Simulation summary

Compound, Symmetry, System, Functional, Remark, Result, expt.
Pb4Sn2Se5Te, P3m1, -, DD-PBE0, -, calculated max. energy gap near E_F 0.381 eV; calculated HOMO-LUMO gap 0.381 eV, -
cadmium metatitanate (CdTiO3), Pmc2_1, "neutral V_Ti, 40-site supercell", DSH, doubtful, calculated max. energy gap near E_F 1.815 eV, "undoped CdTiO3 (Pnma): band gap = 2.8 eV (powder, diffuse reflectance)"